Calculated properties

At the r2SCAN+U level, BiCuF6 (R-3) shows a net spin moment of 0.0 μ_B/atom.

At the r2SCAN+rVV10 level, C15H18BrNO3 (#4) shows an energy above the convex hull of 267 meV atom⁻¹, a cohesive energy of 4.69 eV atom⁻¹ and a D_calc of 1.61 g cm⁻³.

At the r2SCAN+rVV10 level, R-3m RbSmSe2 (10-14) on a P6_3/mmc MoTe2 (0001) substrate shows an interface separation energy of 0.320 J m⁻², a shortest interatomic distance across the interface of 3.71 Å and an interfacial dipole shift of -0.267 eV.

At the r²SCAN level, Ca3Tl2Pb (#65) shows a thallium electric field gradient (V_zz) of 2.04 ×10²¹ V/m², a η_Q(Tl) of 0.34, a lead electric field gradient (V_zz) of 21.4 ×10²¹ V/m² and a η_Q(Pb) of 0.07.

At the r²SCAN level, ScAu8Zn2 (C2/m) shows a N(E_F) of 0.23 per eV per atom.

According to r²SCAN, BaPdAuGa2 (#129) has a spectral reflectance R(λ) at 450 nm of 59 %, a spectral reflectance R(λ) at 550 nm of 67 %, a spectral reflectance R(λ) at 633 nm of 72 % and a spectral reflectance R(λ) at 650 nm of 71 %.

At the r2SCAN+U level, MnCrV4O12 (#1) shows a formation energy per atom of -2.3 eV atom⁻¹.

According to PBEsol, CoNiTe2O2 (#99) (+2.4% biaxial strain in the (001) plane) has a unit-cell edge length a of 3.784 Å, a c of 7.371 Å, a D_calc of 6.371 g cm⁻³, a nearest-neighbor distance averaged over all atoms of 2.113 Å, a minimum distance from Ni to its nearest neighbors of 1.941 Å and a maximum first-shell Ni–neighbour separation r_max of 1.941 Å.

According to r²SCAN, Sr2YSbO6 (Fm-3m) has a shear elastic modulus of 73 GPa and a Young's modulus of elasticity of 189 GPa.

At the r²SCAN level, Y2Pd3AgAl4 (#115) shows a spectral reflectance R(λ) at 450 nm of 47 %, a spectral reflectance R(λ) at 550 nm of 59 %, a spectral reflectance R(λ) at 633 nm of 71 % and a spectral reflectance R(λ) at 650 nm of 73 %.

According to r²SCAN, NiAu2Zn5 (I4/mmm) has a Ni-3d N(E_F) per eV per Ni atom of 0.43, an Au-5d N(E_F) per eV per Au atom of 0.054 and a Zn-3d N(E_F) per eV per Zn atom of 0.005.

At the PBEsol level, Mo on the Nb site (site 4 of 4) in Ta2Nb4C3 (#8) (1 in 12) shows a N(E) within ~0.4 eV of E_F of 0.429 states/eV per atom.

At the r2SCAN with HSE06 band edges level, S on the P site in wurtzite BP (in the growth that favours it most) (remark: further charges may be stable) shows a defect formation energy at the valence band maximum (q = +1) of 0.64 eV.

According to r2SCAN + SOC, free carriers (electrons) in LaCuSn (#194) (remark: The undoped crystal's own electrons and holes change the coefficient by 10 μV/K or more up to 10²¹ per cm³ at 300 K, up to 10²¹ at 600 K and up to 10²¹ at 900 K, and the second set's often at heavier doping and lower temperature too. Those values hang on the overlap, and on giving electrons and holes the same relaxation time. r2SCAN can close a real gap. HSE06 gives these bands no gap) has a Seebeck coefficient at 900 K and a carrier concentration of 1e+18 cm⁻³ of -23 μV/K, a Seebeck coefficient at 900 K and a carrier concentration of 1e+19 cm⁻³ of -24 μV/K, a Seebeck coefficient at 900 K and a carrier concentration of 1e+20 cm⁻³ of -26 μV/K and a Seebeck coefficient at 900 K and a carrier concentration of 1e+21 cm⁻³ of -39 μV/K.

According to r2SCAN+rVV10, Fm-3m Li2S (110) on an I4/mmm Ba2ZrO4 (001) substrate, coincidence cell 2 has an interface separation energy of 0.790 J m⁻², a shortest interatomic distance across the interface of 1.80 Å and an interfacial dipole shift of 1.69 eV.

At the HSE06 level, SrRu2GeAs (#107) (+1% biaxial strain in the (001) plane) shows a V/N of 19 A^3/atom.

According to r2SCAN+D3(BJ)-ATM, K2VI3F (#71) has a V/N of 31 A^3/atom.

According to r²SCAN, ScAg4 (#87) has a shear elastic modulus of 39.5 GPa, a Young's modulus of elasticity of 105 GPa, a transverse contraction ratio of 0.33, a D_calc of 8.92 g cm⁻³, a hydrostatic bulk modulus of 103 GPa and an A^U of 1.5.

At the r2SCAN+rVV10 level, the (100) surface of BaLaCuS3 (Pnma) (remark: about 0.5 eV more on a face of like energy) shows a surface electron affinity at the semilocal level of 3.14 eV and a semilocal ionisation potential IP = E_vac − E_V of 4.36 eV.

When Ge(SeO3)2 (P21/c) is measured, the band gap is 5.27 eV (powder, optical diffuse reflectance). At the HSE06 with spin-orbit coupling level, Ge(SeO3)2 (P21/c) shows a computed E_g of 5.8 eV.

At the r2SCAN with HSE06 band edges level, C on As's site in Be2Ge2AsP3 (C2) shows a transition level ε(0/1−) measured from the VBM of 0.04 eV and a transition level ε(0/1−) measured down from the CBM of 1.45 eV.

According to r²SCAN, MgAg6Zn5 (#65) has a ρ × λ (worst axis) of 10.3 ×10⁻¹⁶ Ω m².

At the r²SCAN level, Sr2CaTeO6 (P21/c) shows a single-axis rms displacement u_rms (Sr, 298 K) of 0.087 Å, a single-axis rms displacement u_rms (Ca, 298 K) of 0.070 Å, a single-axis rms displacement u_rms (Te, 298 K) of 0.055 Å and a single-axis rms displacement u_rms (O, 298 K) of 0.093 Å.

According to r²SCAN, Nb8Pd (I4/mmm) has an unscreened plasma energy of the conduction electrons of 5.09 eV, a smallest principal value of unscreened ħω_p of 4.71 eV, a first (lowest) plasmon energy of 11.05 eV, a −ε_1/ε_2 at 633 nm of 0.39, a solar absorptance of an opaque sample of 30 % and a VLT (10 nm film) of 18 %.

At the r²SCAN level, Ca2W2N5 (#12) shows a wavelength of the reflectance dip of 510 nm and a reflectance at the local minimum of the reflection spectrum of 21 %.

At the r²SCAN level, the FePS(001) surface (#14) (top layer P, then S, from the bulk band edges) shows a valence band maximum below the vacuum level of 5.6 eV.

According to r²SCAN, Fe2CoAl2B2 (Cmmm) has a mean Bader atomic volume of iron of 10.8 Å³, a mean Bader atomic volume of cobalt of 19.6 Å³, a mean Bader atomic volume of aluminum of 5.6 Å³ and a mean Bader atomic volume of boron of 8.2 Å³.

At the SevenNet-l3i5 (machine-learned potential) level, La2NiCuAs2 (#187) shows a formation energy per atom of -1.0 eV atom⁻¹.

At the r²SCAN level, Ag4TeO5 (#87) shows a mean phonon frequency of 255 cm⁻¹, a T_D derived from the average phonon frequency of 490 K, a widest phononic band gap of 87 cm⁻¹, a phonon zero-point energy E_ZP of 47.5 meV atom⁻¹ and an isochoric specific heat capacity (298 K) of 0.331 J/(g K).

According to r2SCAN+rVV10, CsTeSe3 (#14) has a m*_DOS (electrons) of 0.98 m₀, a conduction band effective density of states N_c at 300 K of 2.4e+19 cm^-3, an energy offset of the second conduction band from the first of 0.19 eV, a hole effective mass m_h* of 0.45 m₀, a m_dh* of 0.61 m₀ and a valence band effective density of states N_v at 300 K of 1.2e+19 cm^-3.

According to PET-OMat-S (machine-learned potential), Al4AsSb3 (P3m1) (+3% uniaxial strain along [0001]) has a V/N of 29 A^3/atom.

According to r²SCAN, hexagonal MnNiGe has a D_calc of 7.89 g cm⁻³, a ΔE vs. competing phases of 39 meV atom⁻¹, a cohesive energy of 4.21 eV atom⁻¹ and an electronic density of states at the Fermi level N(E_F) of 0.31 per eV per atom.